Cs$_2$AcNpSe$_4$ (No. 10) by r2SCAN+rVV10 → field gradient Vzz (Ac) 13.1 ×10²¹ V/m², field gradient's asymmetry (Ac) 0.40
Hf$_6$FeCo$_2$N$_6$ (No. 69) by PBEsol → formation energy -1.6 eV/atom
Sc$_5$Mg$_4$Pt$_4$ (No. 87) by r2SCAN → resistivity times mean free path along worst axis 24.0 ×10⁻¹⁶ Ω m²
L21 Fe$_2$MnSi by RPBE → volume 11 Å³/atom; vs experiment: volume = 10.92 Å³/atom (diffraction)
C$_{10}$H$_{12}$La$_2$O$_{16}$ (No. 14), V$_\text{H}$ center, Wyckoff position 4e at (0.3, 0.72, 0.01) by r2SCAN+rVV10 with HSE06 band edges → unpaired electrons (charge +1) 0.00, unpaired electrons (charge 0) 1, unpaired electrons (charge -1) 0.00
Si$_{1-x}$Ge$_x$ (x = 0.28125)/Si$_{0.78125}$Ge$_{0.125}$Sn$_{0.09375}$ heterojunction on Si(001) by HSE06 with spin–orbit coupling → electron barrier from the first layer into the second -0.077 eV, hole barrier from the first layer into the second -0.220 eV, computed first layer's gap 0.915 eV, computed second layer's gap 0.618 eV
amorphous Te$_{0.71}$Se$_{0.18}$Ge$_{0.11}$ by r2SCAN+rVV10 (remark: a learned potential made the glass) → density 5.352 g/cm³, Young's modulus 19.200 GPa, mean coordination 2.340, mean bond length 2.681 Å, formation energy 0.045 eV/atom
LiCa$_3$Sb$_2$H (No. 62) by r2SCAN → field gradient Vzz (Li) 0.144 ×10²¹ V/m², field gradient's asymmetry (Li) 0.39, quadrupole coupling size (Li) 0.140 MHz, highest NQR line (Li) 0.072 MHz, field gradient Vzz (H) 0.046 ×10²¹ V/m², field gradient's asymmetry (H) 0.82
CaGeSi (No. 12) by r2SCAN → unscreened plasma energy of free electrons 1.96 eV, least unscreened plasma energy over polarisations 1.69 eV, lowest plasmon 0.64 eV, interband onset 0.83 eV, width of clear window above plasmon 0.19 eV, sunlight absorbed by an opaque piece 60 %
La$_2$CoRhN (No. 123) by r2SCAN → unscreened plasma energy of free electrons 2.82 eV, least unscreened plasma energy over polarisations 2.05 eV, lowest plasmon 10.97 eV, sunlight absorbed by an opaque piece 46 %, daylight through a 10 nm film 25 %, width of hyperbolic range 0.00 eV
KUO$_3$I (No. 11) by r2SCAN → energy above hull 0.0 meV/atom, cohesive energy 5.42 eV/atom, density 5.45 g/cm³, formation energy with spin-orbit coupling -2.761 eV/atom
(11$\bar{2}$0)-oriented BaLaTe$_2$ surface (No. 166), 7.0 Å thick by r2SCAN+rVV10 → surface energy 0.8 J/m2
Ba$_3$Pd$_3$Zn$_2$ (No. 63) by r2SCAN → wavelength (dip in reflectance) 460 nm, reflectance (dip in reflectance) 41 %
KNa$_2$Mg$_2$H$_7$ (No. 139) by r2SCAN+rVV10 shifted to the HSE06 gap → onset of direct absorption at 1 per μm 4.93 eV, computed onset above band gap 0.55 eV, onset of direct absorption at 10 per μm 5.71 eV, direct absorption at 589 nm 0.00 per μm, efficiency of an ideal solar cell 0.5 μm thick by direct absorption 0.0 %
NbV$_6$Mo$_2$ (No. 12) by r2SCAN → shortest distance between two atoms 2.562 Å
RhPd6Zn5 (Cmmm) by r2SCAN → mean Bader basin volume (Rh) 15.7 Å³, mean Bader basin volume (Pd) 16.3 Å³, mean Bader basin volume (Zn) 11.1 Å³
TaVSi2P2 (P4mm) by PBEsol+DMFT → computed band gap 0.0 eV
8-MnP$_4$ by r2SCAN → elastic constant (C46) 11.7 GPa
YCrWO$_6$ (No. 33), temperature: 600 K by r2SCAN+U → frequency below which heat is carried (50%) 67 cm-1, frequency below which heat is carried (90%) 160 cm-1
ScRhAu$_2$ (No. 123) by r2SCAN → permittivity at 633 nm (ε1) 1.1, permittivity at 633 nm (ε2) 40
C$_{12}$H$_{14}$B$_2$F$_8$N$_2$ (No. 14) by r2SCAN+rVV10 shifted to the HSE06 gap → refractive index at long wavelengths 1.69, electronic permittivity 2.84, refractive index at 589 nm 1.74, birefringence at long wavelengths 0.065, birefringence at 589 nm 0.070, Abbe number 17
FrGdTe$_4$ (No. 125) by r2SCAN+rVV10 → Neel temperature 2.8 K, mean field temperature 7.3 K, Curie Weiss temperature -16 K, magnon bandwidth 0.85 meV, fastest magnon speed 0.62 km/s
Rb$_2$NaEuBr$_6$ (No. 225) by r2SCAN+rVV10 → volume 35 Å³/atom
ordered Hf$_{0.5}$Zr$_{0.5}$Ge (No. 123) by PBEsol → elastic Debye temperature 297.6 K